With r2SCAN+DMFT at 600 K with a fixed double counting, we obtain for TiNbVIn [F-43m, cubic] (double counting: fixed, bands: r2scan, kelvin: 600) a magnetic ions' share of the states at the poorer edge of the gap by DMFT, taken as 0 if there is no gap or a wide band sets it of 0.00 % and an electronic heat capacity coefficient by DMFT of 12.4 mJ/(mol K²).
Calculations on calcite LuBO3 with PET-OMAD-S (machine-learned potential) yield a mean linear thermal expansion coefficient at 300 K of 11.27 10⁻⁶/K, a mean Grüneisen parameter at 300 K of 1.449, a heat capacity at constant pressure at 300 K of 88.50 J/(mol K) and an entropy at 298.15 K of 109.90 J/(mol K). Measurements on LuBO3 (R-3c) find a linear thermal expansion coefficient of -0.33 10⁻⁶/K (in the basal plane, 293 K, high-temperature powder XRD).
With DFT (r2SCAN), we obtain for Ti4ZnGa3 [Fmmm, orthorhombic] an energy above hull of 12 meV/atom, a cohesive energy of 4.06 eV/atom, a states at Fermi level of 0.67 per eV per atom, an unenhanced Sommerfeld coefficient of 12.72 mJ/(mol K²) and a density of 6.30 g/cm³.
With PBEsol+DMFT, we obtain for Y2Cu2O5 [C2/m, monoclinic] an electronic heat capacity coefficient γ of 35.937 mJ/(mol K²).